formula; space group; case; functional; remark; atomic volume [Å³/atom]; observed
YRhGe3; P2/m; -; DFT (r2SCAN); -; 19.3; -
ZnHg4STe4; Imm2; -; DFT (r2SCAN); -; 32.0; -
Na2Mg2Al(PO4)3; Iba2; -; DFT (r2SCAN); -; 9.9; -
CsKIn2F6; R3; -; DFT (r2SCAN); -; 19.7; -
Nb6Cr; C2/m; biaxial ε∥ = +2%, (010) plane; PET-MAD-S 1.6 (machine-learned potential); -; 17.6; -
ordered In0.75Ga0.25S; Cm; biaxial ε∥ = -1%, (100) plane; PET-OMat-S+D3(BJ) (machine-learned potential); -; 24.7; -
ZrRh4Ga3; R-3m; +2% biaxial strain in the (0001) plane; DFT (PBEsol); -; 14.7; -
In4AsBi3; R3m; -; hybrid DFT (HSE06); -; 35.8; -
La2CoNiCu2Si4; P4mm; -; DFT (PBEsol); -; 16.1; -
K4Ce3TiS8; R-3m; -; r²SCAN+rVV10; -; 26.3; -
Ba4CuAuSi6; Fmm2; -; DFT (r2SCAN); -; 25.8; -
SrBe3O4; P-62c; -; DFT (r2SCAN); -; 10.2; volume 10.21 Å³/atom (diffraction)
Na5UO5; C2/m; -; r²SCAN+U; -; 14.2; -
Sb3As5Te6; Pm; -; SCAN+rVV10; doubtful: it relaxed to a cell whose proportions differ from the given one's by over 8%; 27.3; -
NO2; P-1; at 2 GPa; SevenNet-l3i5+D3(BJ) (machine-learned potential); -; 11.8; NO2 (P21/c) at ambient pressure: volume 13.54 Å³/atom (228 K, diffraction)
Hf3Cu4Si6; I4/mmm; -; DFT (r2SCAN); -; 14.6; -
diamond (C); -; biaxial ε∥ = -3%, (110) plane; PET-OMat-S+D3(BJ) (machine-learned potential); -; 5.3; unstrained C (Fd-3m): volume 5.67 Å³/atom (323 K, diffraction)
NiTa2O6; P4_2/mnm; -; hybrid DFT (HSE06); -; 11.3; volume 11.33 Å³/atom (diffraction)
Cs(NH3)NH2; Pnma; -; DFT (r2SCAN); -; 11.8; -
CsNa2Cd2F7; I4/mmm; -; DFT (r2SCAN); -; 15.8; -
La5SnBi4; I4/m; -; r²SCAN+rVV10; -; 36.1; -
Cr2WSe5; C2/m; -; r²SCAN+rVV10; -; 20.7; -
Y2FeAlO6; P2_1/c; -; r²SCAN+U; -; 10.8; -
rock-salt InN; -; under uniaxial strain of -1.5% in the [110] direction; GFN1-xTB (tight binding); -; 14.2; unstrained InN (P63mc): volume 15.39 Å³/atom (diffraction)
Sc3RuPd2; P4/mmm; -; DFT (r2SCAN); -; 17.3; -
WMo3S4Te4; P-6m2; -; r²SCAN+D3(BJ); -; 21.3; -
HfCuAg; P4/nmm; -; DFT (r2SCAN); -; 16.7; -
ScTaB3H; R-3m; -; DFT (r2SCAN); -; 9.2; -
BaNiSn3; I4mm; -; r²SCAN+rVV10; -; 25.2; -
Be4SiC3N8; C2; -; hybrid DFT (HSE06); -; 6.6; -
LiAlSe2; I-42d; -; r²SCAN0; -; 22.9; -
CrIr5; Cmmm; -; DFT (r2SCAN); -; 13.9; -